Calculated properties

Q: What does r2SCAN meta-GGA give for Ba3SrSi2 (space group #26)?
A: The ΔHf is -0.43 eV per atom.

Task: estimate the r2SCAN meta-GGA result for Pm6IrO12 (space group #148).
Answer: ΔHf -3.12 eV per atom

Q: What does r2SCAN meta-GGA give for VZnAl2 (space group #123) (non-spin-polarized)?
A: The ΔHf is -0.21 eV per atom.

Q: What does rev-vdW-DF2 give for TmNi2B2C (space group #139)?
A: The ΔHf is -0.56 eV per atom.

Task: estimate the optPBE-vdW result for Ga5Al3P8 (space group #38) (remark: doubtful: it includes the strain energy of another functional's geometry).
Answer: ΔHf -0.54 eV per atom

Q: What does AM05 give for LiAgIn2S4 (space group #82)?
A: The ΔHf is -0.64 eV per atom.

Q: What does DFT (PBEsol) give for LiICl2 (space group #194)?
A: The ΔHf is -1.06 eV per atom.

Q: What does r2SCAN meta-GGA give for Mg3AgAu (space group #221)?
A: The ΔHf is -0.34 eV per atom.

Q: What does r2SCAN meta-GGA give for La2ScSn2 (space group #71)?
A: The ΔHf is -0.79 eV per atom.

Q: What does rev-vdW-DF2 give for Sn2Sc2Te5 (space group #164)?
A: The ΔHf is -0.77 eV per atom.

Q: What does r2SCAN+rVV10 give for α-RbN3?
A: The ΔHf is -0.24 eV per atom.
Measurements on it find a formation enthalpy of -3.766 kJ/mol (298.15 K, National Bureau of Standards evaluation of thermochemical measurements).

Q: What does r2SCAN meta-GGA give for ZrFe4Ga (space group #216)?
A: The ΔHf is -0.13 eV per atom.